We ran r2SCAN+rVV10 on Cd6As in P4/mmm and found that its average volume per atom is 22.2 A^3/atom. We ran r2SCAN+SOC on IrCuAl<sub>2</sub> in P4/mmm and found that its average volume per atom is 13.2 A^3/atom. When SrCu<sub>2</sub>O<sub>3</sub> in Pmmm is calculated with rev-vdW-DF2, the average volume per atom is 13.2 A^3/atom. We ran GGA-PBEsol on alpha-tin in Fd-3m (+0.8% equibiaxial strain in (110)) and found that its average volume per atom is 35.3 A^3/atom. In the lab, unstrained Sn (Fd-3m) shows a volume of 34.19 Å³/atom (diffraction).